{"formula": "C₃H₄N₃ORbS₃", "sg": "P1̄", "measured": "volume = 14.56 Å³/atom (299 K, diffraction)", "xc": "r2SCAN+rVV10", "volume [Å³/atom]": 13.9}
{"formula": "titanium diboride (0001) on calcium sulfate (001)", "xc": "r2SCAN+rVV10", "remark": "this method failed a lab check: work of separation", "work of separation [J/m²]": 0.893}
{"formula": "Bi4As2S3", "sg": "C2/m", "xc": "r2SCAN+rVV10", "density [g/cm³]": 7.34, "energy above competing phases [meV/atom]": 40, "cohesive energy [eV/atom]": 3.07}
{"formula": "AlCdSiAs₃", "sg": "P3₁", "xc": "DFT-r2SCAN", "magnetic moment [μB/atom]": 0.00}
{"formula": "AuCd₂HgO₄", "sg": "C2/m", "xc": "DFT-r2SCAN", "sizes of spin moments (with spin-orbit coupling, Au) [μB]": 0.18}
{"formula": "Ra2SrTi2O7", "sg": "I4/mmm", "xc": "DFT-r2SCAN", "volume [Å³/atom]": 14.5}
{"formula": "AgIr₂Y₅", "sg": "I4/mcm", "xc": "DFT-r2SCAN", "states at the Fermi level [per eV per atom]": 0.65}
{"formula": "Al₄Te₃O₃", "sg": "Cm", "xc": "DFT-PBEsol", "formation energy [eV/atom]": -1.50}
{"formula": "rhombohedral CrCl3", "sg": "R-3", "case": "sheet, 2 layers", "xc": "r2SCAN+rVV10", "cleavage energy [J/m2]": 0.22}
{"formula": "SrPd2SiAs", "sg": "I4mm", "xc": "PBEsol+DMFT", "largest lasting moment of a d shell in the paramagnet [μB]": 0.011, "largest instantaneous moment of a d shell [μB]": 0.696, "mass enhancement of the quasiparticles": 1.015}
{"formula": "Cr₃Ga on top of 6H-SiC (0001̄)", "xc": "r2SCAN with HSE06 band edges", "remark": "this method failed its lab check", "electron barrier [eV]": 1.17, "hole barrier [eV]": 1.74}
{"formula": "Na2ScO6Cl", "sg": "R-3", "xc": "rVV10", "electron effective mass [m_e]": 1.23}
{"formula": "P₂Se₂O₉", "sg": "Cc", "xc": "r2SCAN shifted to the HSE06 gap", "onset of direct absorption at 1 per μm [eV]": 4.54, "computed onset above band gap [eV]": 0.14, "onset of direct absorption at 10 per μm [eV]": 4.78, "direct absorption at 589 nm [per μm]": 0.00, "efficiency of an ideal solar cell 0.5 μm thick by direct absorption [%]": 0.0}
{"formula": "SnAu₆Cu", "sg": "P4/mmm", "xc": "DFT-r2SCAN", "reflectance (450 nm) [%]": 56, "reflectance (550 nm) [%]": 65, "reflectance (633 nm) [%]": 67, "reflectance (650 nm) [%]": 68}
{"formula": "Tl2AgCuCl4", "sg": "I-42m", "xc": "r2SCAN+rVV10 shifted to the HSE06 gap", "computed onset above band gap [eV]": 0.49, "onset of direct absorption at 10 per μm [eV]": 3.97, "direct absorption at 589 nm [per μm]": 0.00, "efficiency of an ideal solar cell 0.5 μm thick by direct absorption [%]": 6.6}
{"formula": "ZrAgLi₂F₈", "sg": "I4̄", "xc": "DFT-r2SCAN", "energy above hull [meV/atom]": 42, "cohesive energy [eV/atom]": 4.62, "density [g/cm³]": 4.42}
{"formula": "CuTl₂AsO₄", "sg": "P2₁", "xc": "r2SCAN shifted to the HSE06 gap", "onset of direct absorption at 1 per μm [eV]": 3.28, "computed onset above band gap [eV]": 0.41, "onset of direct absorption at 10 per μm [eV]": 3.64, "direct absorption at 589 nm [per μm]": 0.00, "efficiency of an ideal solar cell 0.5 μm thick by direct absorption [%]": 1.9}
{"formula": "CaRbSbBr₆", "sg": "P312", "xc": "r2SCAN+rVV10 shifted to the HSE06 gap", "refractive index at long wavelengths": 1.94, "electronic permittivity": 3.78, "refractive index at 589 nm": 2.04, "birefringence at long wavelengths": 0.017, "birefringence at 589 nm": 0.025, "Abbe number": 13}
{"formula": "NiMn4O8", "sg": "C2/m", "xc": "DFT-r2SCAN", "mean spins with what they induce (Ni) [μB]": 1.79}
{"formula": "VO₂F", "sg": "Pnma", "case": "calculated at 300 K", "xc": "r2SCAN+rVV10", "lattice thermal conductivity within one 100 nm grain (a) [W/(m K)]": 1.2, "lattice thermal conductivity within one 100 nm grain (b) [W/(m K)]": 8.3, "lattice thermal conductivity within one 100 nm grain (c) [W/(m K)]": 2.6}
{"formula": "Sr2PmPaS6", "sg": "P21/c", "xc": "r2SCAN+rVV10", "hole mass (at 5° from the normal to the ab plane) [m_e]": 0.77, "hole mass (at 5° from a) [m_e]": 5.0, "hole mass (along b) [m_e]": 5.2}
{"formula": "NiGeWO₆", "sg": "Pbcn", "xc": "r2SCAN+U", "remark": "the magnetic order is undecided", "magnetic moment [μB/atom]": 0.22}
{"formula": "Te₂O₃F₃", "sg": "R3̄", "xc": "r2SCAN+rVV10", "hole mass (in the ab plane) [m_e]": 14, "hole mass (along c) [m_e]": 31}
{"formula": "Tl3Np2VS6", "sg": "C2/m", "xc": "DFT-r2SCAN", "magnetisation [T]": 0.38, "spin polarisation at Fermi level [%]": 100}
{"formula": "HfZnGe", "sg": "P4/nmm", "xc": "DFT-r2SCAN", "wavelength (dip in reflectance) [nm]": 650, "reflectance (dip in reflectance) [%]": 48}
{"formula": "Pd₅Mg₂GeSi₂", "sg": "P4/mbm", "xc": "DFT-r2SCAN", "nearest neighbours (Pd–Si) [Å]": 2.40, "nearest neighbours (Pd–Ge) [Å]": 2.68, "nearest neighbours (Mg–Si) [Å]": 2.73}
{"formula": "Ba₂CuP₂O₈", "sg": "C2/m", "xc": "DFT-r2SCAN", "rms displacement along one axis at 298 K (Ba) [Å]": 0.090, "rms displacement along one axis at 298 K (Cu) [Å]": 0.084, "rms displacement along one axis at 298 K (P) [Å]": 0.082, "rms displacement along one axis at 298 K (O) [Å]": 0.108}
{"formula": "Rh₆AlHf₂Sc₃", "sg": "Immm", "case": "(010) plane strained biaxially by -1.2%", "xc": "DFT-HSE06", "density of states within about 0.4 eV of the Fermi level [states/eV per atom]": 0.455, "energy relative to the unstrained cell [meV/atom]": 1.595, "mean in-plane stress, positive in tension [GPa]": 0.020}
{"formula": "columbite Nb₂MgO₆(110)", "case": "outermost layer O, subsurface O and MgNb, from the bulk band edges", "xc": "DFT-HSE06", "surface ionization energy [eV]": 8.21}
{"formula": "NaPTeO₅(001)", "sg": "P1̄", "case": "outermost layer O, subsurface Na, from the bulk band edges", "xc": "DFT-r2SCAN", "surface electron affinity [eV]": 2.82}
{"formula": "Sr3TeS2", "sg": "P-3m1", "case": "holes", "xc": "r2SCAN + SOC", "Seebeck coefficient at 900 K (doping 1e+18 per cm³) [μV/K]": 602, "Seebeck coefficient at 900 K (doping 1e+19 per cm³) [μV/K]": 404, "Seebeck coefficient at 900 K (doping 1e+20 per cm³) [μV/K]": 212, "Seebeck coefficient at 900 K (doping 1e+21 per cm³) [μV/K]": 84}
{"formula": "Co₄La₂GeSb₃", "sg": "P4̄m2", "xc": "revTPSS", "remark": "doubtful: it includes the strain energy of another functional's geometry", "formation energy [eV/atom]": -0.58}